Simulation summary

r2SCAN+rVV10 gives RbNa3Pt2C4 in Pm, no. 6 a calculated band gap Eg of 0.21 eV.
DFT (LDA) predicts that hcp Y in P63/mmc has a calculated band gap Eg of 0.00 eV. Experiment gives it a band gap of 0 eV (α, a metal, no gap).
PBEsol0 predicts that 2H-SiC (-0.8% (0001) biaxial strain) has a calculated band gap Eg of 3.76 eV. In the lab, unstrained SiC (2H, P63mc) shows a band gap of 3.33 eV.
HSE06 with spin-orbit coupling predicts that cinnabar (HgS) in P3221, no. 154 has a calculated band gap Eg of 2.20 eV. Measurements on it find a band gap of 2.0 eV.
DFT (r2SCAN) predicts that a slab cut parallel to the (100) plane of IrCoGeSi (~14 Å thick, indexed on the ordered crystal's axes, outermost Ge replaced by Ti) has a calculated band gap Eg of 0.00 eV.
DFT (r2SCAN) predicts that IrBeB in Pmn21 has a calculated band gap Eg of 0.00 eV.
hybrid DFT (HSE06) predicts that IrReAs2Te2 in P21, no. 4 has a calculated band gap Eg of 0.94 eV.
LAK predicts that WMoS4 in P-6m2, no. 187 has a calculated band gap Eg of 0.95 eV. In the lab, WMoS4 (alloy, P63/mmc) shows a band gap of 1.4 eV (photoluminescence at ambient conditions).
hybrid DFT (HSE06) gives hexagonal BaBr2 a calculated band gap Eg of 4.93 eV.
hybrid DFT (HSE06) gives MgTa2S4 in Pmma, no. 51 a calculated band gap Eg of 0.59 eV.
hybrid DFT (HSE06) predicts that BaH2 in P4/nmm, no. 129 has a calculated band gap Eg of 3.54 eV.
hybrid DFT (HSE06) gives ZnAl3ZrN5 in R3m a calculated band gap Eg of 2.47 eV.
r2SCAN+D4 predicts that AlSbI5 in C2 (no spin) has a calculated band gap Eg of 1.98 eV.
GW (G0W0@PBE) gives CuAu-ordered Ga2AsP a calculated band gap Eg of 1.29 eV. In experiments on Ga2AsP (alloy, F-43m), the band gap is 2.0 eV (300 K).
GW (G0W0@PBE) predicts that NaCl-type CaS (-1.5% (001) biaxial strain) has a calculated band gap Eg of 3.94 eV. Experimentally, unstrained CaS (Fm-3m) has a band gap of 4.41 eV.
hybrid DFT (HSE06) predicts that La2MgBe2O6 in R-3m has a calculated band gap Eg of 4.82 eV.